Calculated properties

In the lab, AlH3 (Pnnm) at ambient pressure shows a volume of 9.52 Å³/atom (293 K, diffraction). rhombohedral AlH3 (R-3c) (external pressure of 6 GPa) was studied in DFT (LDA), where its atomic volume equals 7 A^3/atom.

rhombohedral CaSn2 (R-3m) was studied in DFT-r2SCAN, where its atomic volume equals 31 A^3/atom.

monoclinic Th4Ni3Ir (P21/m) (NM calculation) was studied in DFT-r2SCAN, where its atomic volume equals 22 A^3/atom.

cubic LuZrRu6B (F-43m) was studied in DFT-r2SCAN, where its atomic volume equals 15 A^3/atom.

trigonal ZnGeP2O7 (P3) was studied in DFT-r2SCAN, where its atomic volume equals 16 A^3/atom.

rhombohedral YGaF6 (R-3) was studied in r2SCAN+rVV10, where its atomic volume equals 14 A^3/atom.

Within DFT-r2SCAN, tetragonal BaThSc2Si2 (P4/nmm) is found to have an atomic volume of 27 A^3/atom.

In experiments on AlN (P63mc), the volume is 10.43 Å³/atom (diffraction). Within DFT-PBE, AlN is found to have an atomic volume of 11 A^3/atom.